DFT results

Within r2SCAN+rVV10, B-Ta2O5 is found to have a net magnetic moment of 0.00 μB per atom. Within r2SCAN+rVV10, K2CuNbSe4 [Fddd, orthorhombic] (at 300 K) is found to have a lattice thermal conductivity within one 100 nm grain (a) of 1.1 W/(m K), a lattice thermal conductivity within one 100 nm grain (b) of 0.43 W/(m K) and a lattice thermal conductivity within one 100 nm grain (c) of 0.30 W/(m K). Within DFT-r2SCAN, Ga4AlBN6 [R3, rhombohedral] (at 4 GPa) is found to have a volume of 10.0 Å³ per atom. Within DFT-r2SCAN, the (021) surface of Y3Pd [Pnma] is found to have a work function of 3.23 eV. Within DFT-r2SCAN, the Ag 3d core level of TlAgTeO3 [Iba2] (reference: silver, in space group 225) is found to have a binding energy from the valence band top of 366.53 eV, a binding energy shift of -1.77 eV, an initial state part of the shift of -3.18 eV and a screening part of the shift of 1.41 eV. Within r2SCAN+rVV10, CsRbAs [Pmma] is found to have a states at the Fermi level of 0.35 per eV per atom. Within r2SCAN+U, Na2FeMoO4 [P2/m, monoclinic] is found to have a largest atomic moment of 4.00 μB, a magnetisation of 0.00 T and a lead of parallel spins over the best other order of -98 meV per magnetic atom. guyanaite (CrO(OH)) [Pmn2_1, orthorhombic] was studied in r2SCAN+U, where its mean Bader charge (Cr) equals 1.89 e, its mean Bader charge (O) equals -1.26 e and its mean Bader charge (H) equals 0.63 e. Sc3SeBr7 [P3m1, trigonal] was studied in r2SCAN+rVV10, where its layer spacing in the crystal equals 6.22 Å and its shortest contact between layers equals 3.84 Å. Within r2SCAN + SOC, Cd2ZnTe3 [Cc, monoclinic] is found to have a undoped conductivity over relaxation time (best conducting, 600 K) of 6.3e-05 ×10¹⁸ per Ω m s, a undoped conductivity over relaxation time (best conducting, 900 K) of 0.0043 ×10¹⁸ per Ω m s, a undoped conductivity over relaxation time (second, 600 K) of 6.3e-05 ×10¹⁸ per Ω m s, a undoped conductivity over relaxation time (second, 900 K) of 0.0043 ×10¹⁸ per Ω m s, a undoped conductivity over relaxation time (third, 600 K) of 6.3e-05 ×10¹⁸ per Ω m s and a undoped conductivity over relaxation time (third, 900 K) of 0.0043 ×10¹⁸ per Ω m s. MgZrAs2Se6 [P-3m1, trigonal] was studied in PET-MAD, harmonic, on a structure that the potential relaxed and DFT didn't, where its lowest optical phonon at Γ (negative if imaginary) by a learned potential equals 13 cm⁻¹, its highest phonon at Γ without the LO shift by a learned potential equals 271 cm⁻¹, its lowest phonon among the waves that double the cell (negative if imaginary) by a learned potential equals 8 cm⁻¹, its most imaginary phonon (negative, or 0 if there is none) by a learned potential equals 0 cm⁻¹, its top of the phonon spectrum by a learned potential equals 271 cm⁻¹ and its mean phonon frequency by a learned potential equals 132 cm⁻¹. Carbon at the nitrogen position in AlN [P4_2/mnm, tetragonal] was studied in r2SCAN with HSE06 band edges (remark: further charges may be stable), where its zero phonon line (electron capture at charge 0) equals 3.18 eV. Within DFT-r2SCAN, CaLaAl3O7 [Cmm2, orthorhombic] is found to have a largest shear thickness coupling k2 of 5.1 %, a largest clamped film e31f of 0.69 C/m² and a largest harvesting figure of 4.3 GPa. Within r2SCAN+rVV10 with HSE06 band edges, nitrogen at the sulfur position in ordered SnTe0.5S1.5 [C2/m, monoclinic] (site 4i at 0.03 0 0.83, in the growth that favours it most) is found to have a formation energy with Fermi level at valence band top (charge +1) of 2.18 eV and a formation energy with Fermi level at valence band top (charge -1) of 3.53 eV. Within DFT-r2SCAN, Ti6IrBi [Pm-3, cubic] (at 1.5 GPa) is found to have a lattice constant a of 5.117 Å, a density of 8.532 g/cm³, a mean distance to the nearest neighbour of 2.514 Å, a shortest distance from Ir to its first shell of neighbours of 2.826 Å, a longest distance from Ir to its first shell of neighbours of 2.826 Å and a change in volume of -1.015 %. MgHg2S3 [Cmc2_1, orthorhombic] was studied in r2SCAN+rVV10 and r2SCAN (remark: signs depend on the cell's orientation), where its piezoelectric stress coefficient (e15) equals -0.35 C/m², its piezoelectric stress coefficient (e24) equals -0.33 C/m², its piezoelectric stress coefficient (e31) equals -0.40 C/m², its piezoelectric stress coefficient (e32) equals -0.42 C/m² and its piezoelectric stress coefficient (e33) equals 0.60 C/m². Within DFT-r2SCAN, Tl2Cu3(SeO3)6 [P-1] is found to have a sizes of spin moments (with spin-orbit coupling, Cu) of 0.66 μB. ordered K1.5Li0.5SeO3 [P-3m1, trigonal] was studied in DFT-r2SCAN, where its electron mass (in the ab plane) equals 1.4 m_e and its electron mass (along c) equals 1.3 m_e. Zr6Fe2Zn [Immm] was studied in DFT-r2SCAN, where its states at the Fermi level per eV per atom of its element (Zr 4d) equals 0.80, its states at the Fermi level per eV per atom of its element (Fe 3d) equals 0.46 and its states at the Fermi level per eV per atom of its element (Zn 3d) equals 0.013. MgSeO3 [Pnma, orthorhombic] (at 300 K) was studied in DFT-r2SCAN, where its frequency below which heat is carried in 100 nm grains (50%) equals 96 cm-1 and its frequency below which heat is carried in 100 nm grains (90%) equals 248 cm-1. A native fluorine interstitial in TeOF2 [P2_1, monoclinic] (in the growth that favours it most) was studied in r2SCAN+rVV10 with HSE06 band edges, where its formation energy with Fermi level at valence band top (charge -1) equals 3.83 eV. Within vdW-DF2, PdSn [Pnma, orthorhombic] (+1.5% uniaxial strain along [100]) is found to have a density of states within about 0.2 eV of the Fermi level of 0.255 states/eV per atom. Within r2SCAN+rVV10, NaGe3P3 [Pmc21] is found to have a net magnetic moment of 0.00 μB per atom. SrBe2N2 [I4/mcm] was studied in derived from a search for surface states (r2SCAN) (remark: may differ on a face or cut of like energy), where its share of the crystal's semilocal gap that the face keeps equals 22 %. C24H22CoN8O4S2 [P-1, triclinic] was studied in r2SCAN+rVV10, where its calculated least direct gap equals 1.48 eV. Within DFT-r2SCAN, Ti3TaGe2C2 [P3m1, trigonal] is found to have a formation energy of -0.81 eV per atom. Within DFT-r2SCAN, Ni2TiSn [Cmcm] is found to have a formation energy of -0.37 eV per atom. Experiment gives Ni2TiSn (Fm-3m) a formation enthalpy of -187 kJ/mol, or -0.485 eV/atom (298 K, direct reaction calorimetry). Rh7Pt3 [C2/m, monoclinic] was studied in DFT-r2SCAN (remark: metallic, and in good metals electrons carry most of the heat), where its bulk over shear modulus equals 2.02, its longitudinal sound speed equals 5.52 km/s, its transverse sound speed equals 3.01 km/s, its mean sound speed equals 3.36 km/s, its Debye temperature equals 414 K and its minimum lattice thermal conductivity equals 1.1 W/(m K). TlRh(CO3)2 [R-3] was studied in DFT-r2SCAN, where its formation energy equals -1.23 eV per atom. ordered Hg0.8Zn0.2Te [R3m, rhombohedral] was studied in r2SCAN + SOC (remark: The undoped crystal's own electrons and holes change the coefficient by 10 μV/K or more up to 10¹⁹ per cm³ at 300 K, up to 10¹⁹ at 600 K and up to 10²⁰ at 900 K, and the second set's often at heavier doping and lower temperature too. Those values, of which some even have their sign reversed, hang on the overlap, and on giving electrons and holes the same relaxation time. r2SCAN can close a real gap), where its undoped Seebeck coefficient with scattering by density of states (300 K) equals -103 μV/K, its undoped Seebeck coefficient with scattering by density of states (600 K) equals -85 μV/K and its undoped Seebeck coefficient with scattering by density of states (900 K) equals -73 μV/K. HfZrAu4 [P4/mmm] was studied in DFT-r2SCAN, where its states at the Fermi level per eV per atom of its element (Hf 5d) equals 0.89, its states at the Fermi level per eV per atom of its element (Zr 4d) equals 0.80 and its states at the Fermi level per eV per atom of its element (Au 5d) equals 0.073. Within DFT-r2SCAN, Ba2Ga3Si2 [C2/m, monoclinic] is found to have a permittivity at 633 nm (ε1) of 8.1 and a permittivity at 633 nm (ε2) of 19.